Calculated properties

orthorhombic Np3O7F (Cmmm) | r2SCAN+U | V_zz(F): 6.50 ×10²¹ V/m² | η of the EFG at F: 0.26
LaHfZrIr2 (I-4m2) | DFT-r2SCAN | V_zz(Zr): 9.41 ×10²¹ V/m² | η of the EFG at Zr: 0.00 | absolute value of eQV_zz/h at the zirconium nucleus: 40.0 MHz | position of the highest-frequency peak in the zirconium NQR spectrum: 12.0 MHz
YCoBC (P4/nmm) | DFT-r2SCAN | V_zz(Y): 4.83 ×10²¹ V/m² | η of the EFG at Y: 0.00 | V_zz(Co): 0.76 ×10²¹ V/m² | η of the EFG at Co: 0.00 | absolute value of eQV_zz/h at the cobalt nucleus: 7.73 MHz | position of the highest-frequency peak in the cobalt NQR spectrum: 1.66 MHz
rhombohedral SnIrHf6 (R-3) | DFT-r2SCAN | V_zz(Sn): -1.88 ×10²¹ V/m² | η of the EFG at Sn: 0.00
orthorhombic SnSr2Se3F2 (Pnma) | DFT-r2SCAN | V_zz(F): -0.84 ×10²¹ V/m² | η of the EFG at F: 0.06
orthorhombic IrRhCa2Ge4 (Amm2) | DFT-r2SCAN | V_zz(Rh): -3.89 ×10²¹ V/m²
orthorhombic Al4Pd2CaBa (Amm2) | DFT-r2SCAN | V_zz(Ba): -8.61 ×10²¹ V/m² | η of the EFG at Ba: 0.86 | absolute value of eQV_zz/h at the barium nucleus: 49.2 MHz | position of the highest-frequency peak in the barium NQR spectrum: 27.4 MHz | V_zz(Ca): -3.07 ×10²¹ V/m² | η of the EFG at Ca: 0.87
rhombohedral SnAg3Mg4 (R-3m) | DFT-r2SCAN | V_zz(Sn): 3.12 ×10²¹ V/m² | η of the EFG at Sn: 0.00
C12H22Cl2MgN10O6 (P-1) | r2SCAN+rVV10 | V_zz(Mg): 0.71 ×10²¹ V/m² | η of the EFG at Mg: 0.77 | absolute value of eQV_zz/h at the magnesium nucleus: 3.43 MHz | position of the highest-frequency peak in the magnesium NQR spectrum: 0.943 MHz | V_zz(Cl): -2.48 ×10²¹ V/m² | η of the EFG at Cl: 0.48
tetragonal ZrSrO3 (P4mm) | DFT-r2SCAN | V_zz(Sr): 1.28 ×10²¹ V/m² | η of the EFG at Sr: 0.00 | absolute value of eQV_zz/h at the strontium nucleus: 9.42 MHz | position of the highest-frequency peak in the strontium NQR spectrum: 1.57 MHz | V_zz(Zr): 0.62 ×10²¹ V/m² | η of the EFG at Zr: 0.00; vs experimental value: ZrSrO3 (Pnma): field gradient asymmetry = 0.62 (for Sr, by nuclear magnetic resonance), quadrupole coupling = 31.2 MHz (for Sr, for ⁸⁷Sr, by nuclear magnetic resonance)
triclinic CuRb4Si2O7 (P-1) | r2SCAN+U | V_zz(Cu): -4.65 ×10²¹ V/m² | η of the EFG at Cu: 0.48 | absolute value of eQV_zz/h at the copper nucleus: 24.7 MHz | position of the highest-frequency peak in the copper NQR spectrum: 12.8 MHz | V_zz(Si): -3.78 ×10²¹ V/m² | η of the EFG at Si: 0.53
CaY2Au4In (R-3m) | DFT-r2SCAN | V_zz(Ca): -1.06 ×10²¹ V/m² | η of the EFG at Ca: 0.00 | absolute value of eQV_zz/h at the calcium nucleus: 1.05 MHz | position of the highest-frequency peak in the calcium NQR spectrum: 0.225 MHz | V_zz(Y): 1.54 ×10²¹ V/m² | η of the EFG at Y: 0.00
orthorhombic IrTiZrHf (Imm2) | DFT-r2SCAN | V_zz(Zr): 9.01 ×10²¹ V/m² | η of the EFG at Zr: 0.08
CoPdP (P4/nmm) | DFT-r2SCAN | V_zz(Co): -1.73 ×10²¹ V/m² | η of the EFG at Co: 0.00 | absolute value of eQV_zz/h at the cobalt nucleus: 17.6 MHz | position of the highest-frequency peak in the cobalt NQR spectrum: 3.77 MHz | V_zz(P): -1.46 ×10²¹ V/m² | η of the EFG at P: 0.00
orthorhombic Ru3TaP2 (Pmc21) | DFT-r2SCAN | V_zz(Ta): -15.6 ×10²¹ V/m² | η of the EFG at Ta: 0.28 | absolute value of eQV_zz/h at the tantalum nucleus: 1196 MHz | position of the highest-frequency peak in the tantalum NQR spectrum: 254 MHz
ZnIrCl6 (C2) | r2SCAN+rVV10 | V_zz(Zn): 0.84 ×10²¹ V/m² | η of the EFG at Zn: 0.44 | absolute value of eQV_zz/h at the zinc nucleus: 2.47 MHz | position of the highest-frequency peak in the zinc NQR spectrum: 0.716 MHz